La2MgCo (No. 12) / DFT-r2SCAN / magnetization M 0.00 μ_B/atom
CaMnCr4Se8 (No. 216), +0.5% uniaxial strain along [111] / DFT (LDA) / magnetization M 1.21 μ_B/atom
Bi2OSe2 (No. 129) / DFT-r2SCAN / magnetization M 0.00 μ_B/atom
MnPdGe (No. 189) / DFT-r2SCAN / magnetization M 1.23 μ_B/atom; vs expt.: saturation moment per atom = 1.167 μB (powder, 6 K, saturation magnetization)
Bi2CdSe4 (No. 166) / r2SCAN+rVV10 / magnetization M 0.00 μ_B/atom
Ca4Ti2Ta3N9 (No. 10) / DFT-PBEsol / magnetization M 0.00 μ_B/atom
NiPdTe (No. 129) / r2SCAN+rVV10 / magnetization M 0.00 μ_B/atom
Sr2CrO3Cl (No. 129) / r2SCAN+U / magnetization M 0.00 μ_B/atom